Mn4PtTa in F-43m, no. 216; MS0 (remark: doubtful: the average over energy may be far from the value at the Fermi level itself, and can even change the other way); density of states within about 0.2 eV of the Fermi level 1.320 states/eV per atom
CuNaS3Zr in Cmcm, no. 63, Nb_Zr; r2SCAN with HSE06 band edges; transition level above valence band (+1/0) 0.80 eV; transition level below conduction band (+1/0) 0.60 eV
Ca2Pt3ZnGe4 in P-4m2; r2SCAN; electrons per atom (filled shells, Ge 4p) 3.2; band centre from the Fermi level (filled shells, Ge 4p) -3.61 eV
Ba15Ir4O45Sc16 in P1, no. 1; r2SCAN; calculated band gap 1.91 eV
AlOSr3 in Pm-3m, no. 221; vdW-DF3-opt2; density of states within about 0.4 eV of the Fermi level 0.708 states/eV per atom
MgAu3Zn2 in Cmmm; r2SCAN; states at Fermi level with spin-orbit coupling 0.23 per eV per atom
B2S3 in Cm; r2SCAN; volume 25.7 Å³/atom; vs expt.: B2S3 (P21/c): volume 20.04 Å³/atom (diffraction)
BaIn4 in I4/mmm, no. 139, dilute-limit Mo incorporation; r2SCAN (remark: it replaces In; with a chemical potential of -0.3 eV for the replaced atom); heat of solution from its element 2.18 eV
Ba3CeInS6 in R-3c, no. 167; r2SCAN+rVV10; largest spin moment within a sphere 0.99 μB
ordered Ga0.5Al0.5N in P3m1, no. 156, mobile holes (h⁺); HSE06 + spin-orbit coupling; highest power factor over relaxation time (300 K) 13 ×10¹⁰ W/(m K² s); highest power factor over relaxation time (600 K) 40 ×10¹⁰ W/(m K² s); highest power factor over relaxation time (900 K) 67 ×10¹⁰ W/(m K² s)
AlIr3Ta in Cmcm, no. 63; PBEsol; bulk modulus 281 GPa
Bi2SnSr2 in P4/mbm, no. 127; r2SCAN+rVV10; electrons per atom (filled shells, Bi 6p) 4.0; band centre from the Fermi level (filled shells, Bi 6p) -2.63 eV